Task: estimate the r²SCAN result for trigonal Ga₂Ge₂Mg (P3̄m1).
Answer: absorptive part ε2 of the interband dielectric function averaged from 800 to 2500 nm 16

Task: estimate the r²SCAN result for monoclinic PdPt₈W₂ (C2/m).
Answer: imaginary part of the interband dielectric function at 3 eV 20 and imaginary part of the interband dielectric function at 5 eV 7.2

Task: estimate the r2SCAN+rVV10 result for the (111) surface plane of monoclinic AsSb₃Sn₂Zn₂ (C2).
Answer: γ_surf 0.6 J/m²

Q: What does r²SCAN give for CoSn-type InNi (T = 600 K) (remark: metallic, and in good metals electrons carry most of the heat; by r2SCAN, their part is 89 W/(m K) at 300 K; the lattice part leaves out scattering by electrons, so may be too high)?
A: The κph ∥ a is 2.5 W/m-K, the phonon thermal conductivity along b is 2.5 W/m-K and the c-axis phonon thermal conductivity kph is 3.0 W/m-K.

Task: estimate the HSE result for monoclinic C₆H₆BrCuNO₄ (P2₁/c).
Answer: largest unsigned sphere-projected magnetic moment among copper sites 0.74 Bohr magnetons

Q: What does PBEsol+DMFT give for gamma′-Co₃Nb?
A: The calculated Eg is 0.0 eV.

Task: estimate the r2SCAN+U result for the (011) surface of NaBaCr2F9 (P21/c).
Answer: γ_surf 0.5 J/m²

Task: estimate the r²SCAN result for monoclinic LaSi₂Zn₃ (C2/m).
Answer: intraband plasma frequency 3.45 eV, root-mean-square Fermi velocity 5.07 ×10⁵ m/s, λ × ρ0 23.6 ×10⁻¹⁶ Ω m², min. plasma freq. 3.12 eV, ωp,max 3.70 eV and ρ × λ (best axis) 20.9 ×10⁻¹⁶ Ω m²

Q: What does B3PW91 give for tetragonal CdMg₂Se₅Zn₂ (I4̄m2)?
A: The calculated Eg is 2.9 eV.

Q: What does r2SCAN+rVV10 give for HfS₂(0001) (P3̄m1)/AlN(0001)A (P6₃mc)?
A: The work of separation is 1.11 J/m², the minimum atom–atom distance between film and substrate is 1.69 Å and the interfacial dipole is 1.32 eV.

Q: What does r²SCAN give for hexagonal CrRh₆V (P6̄m2)?
A: The magnon bandwidth W is 238 meV.

Q: What does DFT-LDA give for rhombohedral Ga₂In₂PSb₃ (R3̄m)?
A: The enthalpy of formation is 0.0 eV atom⁻¹.

Q: What does r²SCAN give for Sr3Au4Ge4 (Immm)?
A: The σ_abs/V for a small spherical nanoparticle in water at λ = 400–700 nm is 27 μm²/μm³ and the σ_abs/V for a small spherical nanoparticle in water at λ = 700–1350 nm is 5.4 μm²/μm³.

Q: What does DFT-LDA give for triclinic FeP₄Si₄ (P1)?
A: The calculated Eg is 0.9 eV.
In experiments on FeP4Si4 (P1), the band gap is 1.18 eV (powder, diffuse reflectance).

Task: estimate the r2SCAN+U+rVV10 result for the (010) surface plane of monoclinic Br₃CsTi (C2/m) (top layer a half-occupied layer of Br, then CsTiBr).
Answer: out-of-plane displacement of outer bromine atoms (positive away from the slab centre) -0.05 Å

Task: estimate the r²SCAN result for AlGaN₂(101̄0) with a LaIr₂ overlayer.
Answer: interface energy E_int 1.14 J/m²